DFT results

Within MN15-L, Al₂Fe₃Ti (P4/mmm, No. 123) ((001)-plane biaxial strain: -2.4%) (remark: doubtful) is found to have a density of states within about 0.2 eV of the Fermi level of 0.926 states/eV per atom, a spin polarisation near the Fermi level of -69.59 % and a largest spin moment on one atom of 2.524 μB.

Within BLYP, PdV₄ (I4/mmm, No. 139) is found to have a density of states within about 0.2 eV of the Fermi level of 1.292 states/eV per atom.

tantalum nitride (Pm3̄m, No. 221) was studied in LDA, where its density of states within about 0.2 eV of the Fermi level equals 0.726 states/eV per atom.

InPdTi₄C₂ (P6̄m2, No. 187) was studied in r²SCAN, where its density of states within about 0.2 eV of the Fermi level equals 0.682 states/eV per atom.

ZnRhLa₂C (P4/mmm, No. 123) was studied in r²SCAN, where its density of states within about 0.2 eV of the Fermi level equals 0.620 states/eV per atom, its Drude plasma energy (mean over directions) equals 4.384 eV, its Drude plasma energy (in the basal plane) equals 3.979 eV, its Drude plasma energy (along c) equals 5.097 eV, its resistivity times mean free path, ρλ (mean over directions) equals 13.81 10⁻¹⁶ Ω m² and its resistivity times mean free path, ρλ (in the basal plane) equals 16.22 10⁻¹⁶ Ω m².

AlBiH₆ (Fm3̄m, No. 225) was studied in GGA-PBEsol, where its density of states within about 0.2 eV of the Fermi level equals 0.101 states/eV per atom.

CuNiTi (I4mm, No. 107) was studied in WC, where its density of states within about 0.2 eV of the Fermi level equals 0.476 states/eV per atom and its mean Fermi velocity equals 3.520 10⁵ m/s.

Within HSE, Ti₂CoS₄ (C2/m, No. 12) (6 GPa) is found to have a density of states within about 0.2 eV of the Fermi level of 0.322 states/eV per atom.

Pt₃Cr (P6₃/mmc, No. 194) was studied in GGA-PBEsol, where its density of states within about 0.2 eV of the Fermi level equals 1.398 states/eV per atom, its spin polarisation near the Fermi level equals 60.82 % and its largest spin moment on one atom equals 2.369 μB. Experimentally, Pt3Cr (Pm-3m) has an ordered moment of 2.88 μB (for Cr, polarized neutron diffraction).

Within WC, ordered Mg₀.₅Zn₀.₅Sr (Fm3̄m, No. 225) is found to have a density of states within about 0.2 eV of the Fermi level of 0.650 states/eV per atom and a mean Fermi velocity of 4.924 10⁵ m/s.

Within SCAN, tungsten digermanide (I4/mmm, No. 139) (uniaxial strain ε = +1% along [110]) is found to have a density of states within about 0.2 eV of the Fermi level of 0.172 states/eV per atom and a mean Fermi velocity of 4.745 10⁵ m/s.

Fe4CoIn2 (R-3m) was studied in r2SCAN-L, where its density of states within about 0.2 eV of the Fermi level equals 0.579 states/eV per atom, its spin polarisation near the Fermi level equals -25.50 % and its largest spin moment on one atom equals 2.533 μB.